First-principles data

crystal, space group, system, functional, remark, theoretical band gap [eV], observed
K2Cr2GeS6, C2/m, -, hybrid DFT (HSE06), -, 2.18, -
yttrium copper titanium sulfide (Y2CuTiS5), Cmc21, -, hybrid DFT (HSE06), -, 1.64, -
HfGe2BiO8(100) surface, I-4m2, 10.2 Å thick layer, HSEsol, -, 0.00, -
K2TbYTe4, P2/m, -, hybrid DFT (HSE06), 4f levels left out, 1.93, -
intermetallic Sc5Ru2, C2/c, -, DFT (r2SCAN), -, 0.00, -
yttrium indium sulfide (YInS2), P63/mmc, -, DFT-PBEsol, -, 0.80, -
intermetallic AgCu2(11-20) surface, P-3m1, 6.7 Å thick layer, DFT (LDA), -, 0.00, -
α-stannous selenide, Pnma, uniaxially strained by -1.5% along [001], TASK, -, 1.45, "unstrained SnSe (orthorhombic layered (GeS type), Pnma): band gap = 0.8 eV (single crystal, 300 K, optical reflectance)"
bismuth gallium aluminum nitride (BiGa2AlN4), Ama2, -, DFT-PBEsol, doubtful: it relaxed to a cell whose proportions differ from the given one's by over 8%, 0.28, -
intermetallic CaYPdGa, F-43m, -, hybrid DFT (HSE06), -, 0.00, -
lithium silver aluminum telluride (LiAgAl2Te4), Pc, -, hybrid DFT (HSE06), -, 2.75, -
CaAg2Zn, Cmcm, -, DFT (r2SCAN), -, 0.00, -
4H-zinc monosulfide, -, -, DD-PBE0, -, 3.36, band gap = 3.85 eV (4H)
Ca2PtZn4Ge3, P-4m2, -, hybrid DFT (HSE06), -, 0.00, -
actinium iron nitride (AcFeN2), P3121, -, DFT (r2SCAN), -, 1.39, -
Ga2Al3As3Sb2(100) surface, Imm2, 4.1 Å thick layer, hybrid DFT (HSE06), -, 1.66, -